Laboratory data

Experiments find that Fe2SiO4 (spinel, Fd-3m, Z = 8) has a volume of the conventional unit cell of 558.5 Å³.
Experiments find that Ba2LiNpO6 (cubic ordered perovskite, Fm-3m, Z = 4) has a volume of the conventional unit cell of 585.7 Å³.
Experiments find that VPH6C2NO5 (P21/c, Z = 4, 293 K, diffraction) has a volume of the conventional unit cell of 580.9 Å³.
Experiments find that CaIrO3 (Cmcm, 20 atoms per cell, 2 K, diffraction) has a volume of the conventional unit cell of 225.8 Å³.
Experiment gives Rb2TbGaSi4O12 (C2/c, 160 atoms per cell, 293 K, diffraction) a volume of the conventional unit cell of 2453 Å³.
Experiment gives AlAsO4 (α-quartz structure, P3121, Z = 3, 173 K, diffraction) a volume of the conventional unit cell of 245 Å³.
Experiments find that SnTe (Fm-3m, 8 atoms per cell, single crystal, single-crystal X-ray diffraction) has a volume of the conventional unit cell of 251.2 Å³.
Experiments find that NbS2Cl2 (C2/m, Z = 4, diffraction) has a volume of the conventional unit cell of 434.9 Å³.
Experiments find that HfSn2 (P6222, 9 atoms per cell, powder X-ray diffraction) has a volume of the conventional unit cell of 196.9 Å³.
Experiments find that Au (Fm-3m, 4 atoms per cell) has a volume of the conventional unit cell of 67.02 Å³.
Experiment gives C5H15B10O2I (P-1, 66 atoms per cell, 173 K, diffraction) a volume of the conventional unit cell of 698.7 Å³.
Experiment gives Hg3AsClO4 (P213, 36 atoms per cell, diffraction) a volume of the conventional unit cell of 592.3 Å³.